First-principles data

HSE06 predicts that tetragonal HgZn$_{4}$Te$_{5}$ (space group I$\bar{4}$m2) (at p = 8 GPa) has a theoretical electronic band gap of 2.11 eV. r2SCAN predicts that tetragonal Nb$_{3}$Ge (space group P4$_{2}$/n) has a theoretical electronic band gap of 0.00 eV. In experiments on Nb3Ge (A15, Pm-3n), the band gap is 0 eV (a metal, no gap). HSE06 predicts that Pb2Tb2O7 (space group Fd-3m) (remark: 4f levels left out) has a theoretical electronic band gap of 2.29 eV. r2SCAN predicts that rhombohedral CaMg$_{2}$Zn$_{2}$Ga$_{2}$ (space group R$\bar{3}$m) has a theoretical electronic band gap of 0.00 eV. PBEsol predicts that monoclinic Mg$_{2}$Sn$_{2}$P$_{3}$Sb (space group C2) has a theoretical electronic band gap of 0.78 eV. LC-ωPBE predicts that orthorhombic V$_{2}$O$_{5}$ (space group Pnma) has a theoretical electronic band gap of 8.98 eV. Measurements on V2O5 (orthorhombic alpha-V2O5, Pmmn) find an optical gap of 2.47 eV (powder, UV-Vis absorption). r2SCAN gives hexagonal CsF$_{5}$ (space group P6$_{3}$/mmc) a theoretical electronic band gap of 1.70 eV. LDA gives L11 PdPt a theoretical electronic band gap of 0.00 eV. TASK predicts that rhombohedral SrSnF$_{6}$ (space group R$\bar{3}$m) has a theoretical electronic band gap of 7.56 eV. AM05 gives tetragonal Hf$_{2}$Ti$_{2}$C$_{3}$ (space group I4/mmm) a theoretical electronic band gap of 0.00 eV. HSE12s predicts that antiperovskite Ca$_{3}$SnO (space group Pm$\bar{3}$m) (ε = +1.5% along [111], all other strain components zero) (remark: doubtful) has a theoretical electronic band gap of 0.42 eV. HSE06 gives triclinic C$_{6}$H$_{4}$CuN$_{5}$ (space group P$\bar{1}$) a theoretical electronic band gap of 3.05 eV. HSE06 gives trigonal In$_{2}$GeSb$_{2}$Te$_{7}$ (space group P$\bar{3}$m1) a theoretical electronic band gap of 0.00 eV. r2SCAN+rVV10 predicts that NbBr5 (space group P-1) has a theoretical electronic band gap of 1.75 eV. In experiments on NbBr5 (phase not stated), the band gap is 2.0 eV. SG4 gives trigonal ZnSnTe$_{2}$ (space group P$\bar{3}$m1) (m/n superlattice, m = 3, n = 3) a theoretical electronic band gap of 0.00 eV. HSE06 gives tetragonal Na$_{2}$BeSiO$_{4}$ (space group I$\bar{4}$) a theoretical electronic band gap of 6.71 eV. HSE06 predicts that orthorhombic Hf$_{3}$TaAu$_{8}$ (space group Immm) has a theoretical electronic band gap of 0.00 eV. r2SCAN gives CaAuAs (space group P63/mmc) a theoretical electronic band gap of 0.00 eV. r2SCAN+D3(BJ) predicts that trigonal Sn$_{2}$TiS$_{2}$Se$_{4}$ (space group P$\bar{3}$m1) (biaxially strained by -1.5% in the (0001) plane) has a theoretical electronic band gap of 0.18 eV. HSE06 gives orthorhombic Y$_{3}$NbO$_{7}$ (space group Pnma) a theoretical electronic band gap of 4.63 eV. r2SCAN predicts that the (001) face of orthorhombic FeAl$_{5}$ (space group Pmma) (t$_{film}$ = 13.9 Å) has a theoretical electronic band gap of 0.00 eV. vdW-DF-cx predicts that monoclinic LaNa$_{2}$BiS$_{4}$ (space group P2/m) has a theoretical electronic band gap of 1.90 eV. HSE06 predicts that cubic Ba$_{2}$ZrSnO$_{6}$ (space group Fm$\bar{3}$m) has a theoretical electronic band gap of 5.85 eV. Experiment gives BaZr0.5Sn0.5O3 (alloy, Pm-3m) a band gap of 4.2 eV (UV-vis diffuse reflectance at room temperature). MS-B86bl predicts that rhombohedral GeSi$_{3}$ (space group R$\bar{3}$) ((0001)-plane biaxial strain: +1%, cell clamped out of plane) has a theoretical electronic band gap of 0.00 eV.